Reported measurements

composition	conventional cell volume (measured)
NH4H2PO4 (I-42d, 48 atoms per cell, 288 to 298 K)	422.2 Å³, or 8.80 Å³ per atom
C10H8CdClN3S (P-1, 48 atoms per cell, 293 K, diffraction)	577.5 Å³, or 12.03 Å³ per atom
C18H21O6P (P1, Z = 1, 100 K, diffraction)	443.4 Å³, or 9.64 Å³ per atom
TlGdTe2 (α-NaFeO2 type, R-3m, hexagonal axes, 12 atoms per cell)	423 Å³, or 35.25 Å³ per atom
Sr2SnO4 (K2NiF4 type, I4/mmm, Z = 2)	206.5 Å³, or 14.75 Å³ per atom
Nb3Co4B7 (Cmcm, 56 atoms per cell, diffraction)	526.3 Å³, or 9.40 Å³ per atom
LaSO (Cmce, Z = 8, diffraction)	466.4 Å³, or 19.43 Å³ per atom
LaGa6 (P4/nbm, Z = 2, X-ray diffraction)	287.1 Å³, or 20.51 Å³ per atom
CaCO3 (Pnma, Z = 4, diffraction)	227.1 Å³, or 11.35 Å³ per atom
Cu3H2C2I2N3 (P2/c, 48 atoms per cell, 90 K, diffraction)	826.9 Å³, or 17.23 Å³ per atom
NaFeAs (P4/nmm, Z = 2, 298 K, powder X-ray diffraction)	110.3 Å³, or 18.38 Å³ per atom
NiO (rock salt, Fm-3m, 8 atoms per cell, 299 K, X-ray diffraction)	72.88 Å³, or 9.11 Å³ per atom
Pr5Co19B6 (P6/mmm, Z = 1, diffraction)	376.9 Å³, or 12.56 Å³ per atom
H16PbC6Br4N2 (P21/c, Z = 2, 173 K, diffraction)	774.5 Å³, or 13.35 Å³ per atom
CeTiGe (I4/mmm, Z = 4, polycrystal, X-ray powder diffraction)	273.9 Å³, or 22.83 Å³ per atom
MgH2 (α, rutile type, P42/mnm, 6 atoms per cell)	61.07 Å³, or 10.18 Å³ per atom